Simulation summary

TiMo3 intermetallic [Cmmm] was studied in DFT-PBEsol, where its B0 equals 231 GPa.
MgHgS2 [P-4m2] (+1% biaxial strain in the (001) plane) was studied in DFT-PBEsol, where its lattice strain Δd/d0 of the (001) planes equals -1.611 %.
Within r2SCAN+rVV10, Cs2BeSiO4 [Cm] is found to have a crystal density of 4.30 g cm⁻³ and a cohesive energy of 5.34 eV/atom.
rock-salt muriate of potash [Fm-3m] was studied in r2SCAN+rVV10, where its crystal density equals 2.04 g cm⁻³, its energy relative to competing phases equals -344 meV per atom and its cohesive energy equals 3.41 eV/atom. As measured, it has a density of 1984 kg/m³ (sylvine) and a cohesive energy of 3.35 eV per atom (NaCl structure).
PSCl [Cmce] was studied in DFT-HSE06, where its calculated smallest direct gap equals 3.17 eV.
Within DFT-PBEsol, Ti2Mo2CN [I-4m2] is found to have a B0 of 207 GPa.
Within DFT-r2SCAN, CsCuThSe3 [Cmcm] is found to have a calculated smallest direct gap of 2.02 eV.
the (100) PbFCl-type barium hydride chloride surface (6.6 Å thick film) was studied in PBE+D3, where its VBM depth below vacuum equals 4.58 eV.
the strontium lead selenide Sr2PbSe3 [P-3m1] was studied in r2SCAN, of the electrons alone, at long wavelengths, where its n_max − n_min equals 0.140 and its refractive index n equals 2.530.
Within DFT-PBE, Hf2ZrCN2 [P3m1] is found to have a density of states within about 0.2 eV of the Fermi energy of 0.266 states/eV per atom.
CaFeSn [P4/nmm] was studied in DFT-r2SCAN, where its crystal density equals 5.02 g cm⁻³, its energy relative to competing phases equals 202 meV per atom, its cohesive energy equals 3.63 eV/atom and its electronic density of states at the Fermi level N(EF) equals 0.02 per eV per atom.
the indium gallium selenide InGa2Se3 [Cmcm] was studied in r2SCAN+rVV10, where its crystal density equals 5.19 g cm⁻³, its energy relative to competing phases equals 12 meV per atom and its cohesive energy equals 3.46 eV/atom.
the nickel niobium selenide Ni2NbSe6 [P-3m1] was studied in r2SCAN+rVV10 (remark: the magnetic order is undecided), where its site magnetic moment (max.) equals 0.14 Bohr magnetons, its net magnetization equals 0.03 T, its magnitude of the spin polarization at the Fermi level equals 32 % and its lowest energy among non-FM spin configurations, referenced to FM equals 1 meV per magnetic atom.
Cs2SnBr2Cl4 [I4/mmm] was studied in optB88-vdW (remark: doubtful), where its hole effective mass (harmonic mean over directions) equals 1.322 m₀.
the barium actinium gold silicide Ba2AcAu3Si3 [P3m1] was studied in r2SCAN+rVV10, where its magnetic moment equals 0.00 μB per atom.
Within r2SCAN+U, VSiO3 [R-3] is found to have a site magnetic moment (max.) of 2.13 Bohr magnetons, a net magnetization of 0.00 T and a lowest energy among non-FM spin configurations, referenced to FM of -340 meV per magnetic atom.
the erbium niobium carbide ErNb4C5 [C2/m] was studied in DFT-r2SCAN, where its mean atomic volume equals 11.9 Å^3/atom.
Within PET-OMAD-S (machine-learned potential), the calcium magnesium antimonide CaMg2Sb2 [P-3m1] is found to have a Tr(κL)/3 at 300 K of 4.449 W m-1 K-1, a phonon thermal conductivity κph in the plane normal to c at 300 K of 4.428 W m-1 K-1, a lattice thermal conductivity parallel to c (300 K) of 4.492 W m-1 K-1 and an isotopically pure lattice thermal conductivity κ_pure at 300 K, averaged over x, y and z of 4.497 W m-1 K-1. As measured, it has a thermal conductivity of 4.55 W/(m K) (polycrystal, 295 K, laser flash).
NaCl-type caesium fluoride was studied in GW (G₀W₀@PBE), where its calculated minimum vertical band gap equals 8.557 eV.
Within r2SCAN+U, the magnesium iron oxide Mg7Fe3O10 [P-1] is found to have a crystal density of 4.30 g cm⁻³ and an energy relative to competing phases of 11 meV per atom.
Within DFT-PBE, the (111) Cu3Au-type HfIr3 surface (6.8 Å thick film) (remark: doubtful: it includes the strain energy of another functional's geometry) is found to have a surface energy per unit area of 2.44 J/m2.
Within DFT-r2SCAN, AcPt2Ge2 [I4/mmm] is found to have a mean atomic volume of 20.7 Å^3/atom.
Bi2HfO4Te [P4/mmm] was studied in DFT-r2SCAN, where its crystal density equals 9.98 g cm⁻³, its energy relative to competing phases equals 110 meV per atom and its cohesive energy equals 4.98 eV/atom.
Within GLLB-SC, hawleyite (cadmium monosulfide) (+2.4% biaxial strain parallel to (001)) is found to have an average electron effective mass of 0.17 m₀. Measurements on unstrained CdS (phase not stated) find an electron mass of 0.21 m_e (weighted average over directions).
A sheet of C [R-3m] (2 layers) was studied in DFT (LDA) (remark: doubtful: the cell's symmetry or starting geometry may have kept it from a lower structure), where its cleaving energy equals 0.15 J/m2.
A sheet of 2H-SnS2 [P-3m1] (3 layers) was studied in PBE+D3(BJ), where its cleaving energy equals 0.34 J/m2.
Within DFT-r2SCAN, yttrium monoaluminate [R-3c] is found to have a crystal density of 5.39 g cm⁻³ and a cohesive energy of 6.86 eV/atom. In experiments on YAlO3 (Pnma), the density is 5.37 g/cm³ (298 K, Ce-activated).
Within DFT-r2SCAN, Ti3Rh3Ga2Si [P-62m] is found to have a crystal density of 7.76 g cm⁻³, a cohesive energy of 5.34 eV/atom and an electronic density of states at the Fermi level N(EF) of 0.84 per eV per atom.
B32 NaIn ((001) in-plane biaxial strain of +2.4%, no out-of-plane cell relaxation) was studied in DFT-PBEsol (remark: without LO-TO splitting), where its top zone-centre optical mode equals 164 1/cm.
NaGeBr3 [R3c] was studied in DFT-PBEsol, where its minimum principal piezoelectric strain coefficient for a field along the polar axis equals 26.8 pC/N, its maximum thickness-shear mode (TSM) coupling k² equals 34.7 %, its maximum effective transverse piezoelectric coefficient e31,f equals 0.61 C m⁻² and its highest thin-film figure of merit for energy harvesting (e31,f²/ε) equals 1.2 GPa.
the yttrium gold silicide YAu2Si2 [I4/mmm] (wavelength: 633, thickness: 10) was studied in PBE, for the best-conducting or the mean polarisation, where its first plasmon energy Ep (best-conducting or mean polarisation) equals 14.58 eV.
Within DFT-PBE, UNb3 intermetallic [P4/mmm] is found to have a magnetic moment of 0.00 μB per atom.